Simulation summary

With PBEsol, we obtain for BeZn₅SSe₅ [Pm] a volume of 21 Å³/atom.
With r2SCAN, we obtain for ZrFe5Ge [Pnma] a density of 7.68 g/cm³, an energy above competing phases of 196 meV/atom, a cohesive energy of 4.77 eV/atom and a states at Fermi level of 0.54 per eV per atom.
With PBEsol, we obtain for LaAlCO [R3̄m] a lowest optical phonon at the zone centre (negative if imaginary) of 83.73 cm⁻¹.
Calculations on SrTa₄O₁₁ [P6₃22] (at 8 GPa) with PET-OMat-S (machine-learned potential) yield a volume of 13 Å³/atom. Experiment gives SrTa4O11 (P6322) at ambient pressure a volume of 13.05 Å³/atom (295 K, diffraction).
Calculations on CrBr₂·2H₂O [C2/m] with r²SCAN+U+rVV10 yield an other spins edge below the valence band top of 2.43 eV and an other spins edge above the conduction band bottom of 1.62 eV.
Calculations on UHf3N4 [R-3m] with r2SCAN yield a shear modulus of 157 GPa and a Young's modulus of 390 GPa.
Calculations on MgIn4Sn [P-6m2] with r2SCAN yield a theoretical band gap with spin-orbit coupling of 0.00 eV.
Calculations on BaAu₃Zn₂ [Cmcm] with r2SCAN yield a reflectance (450 nm) of 54 %, a reflectance (550 nm) of 63 %, a reflectance (633 nm) of 64 % and a reflectance (650 nm) of 65 %.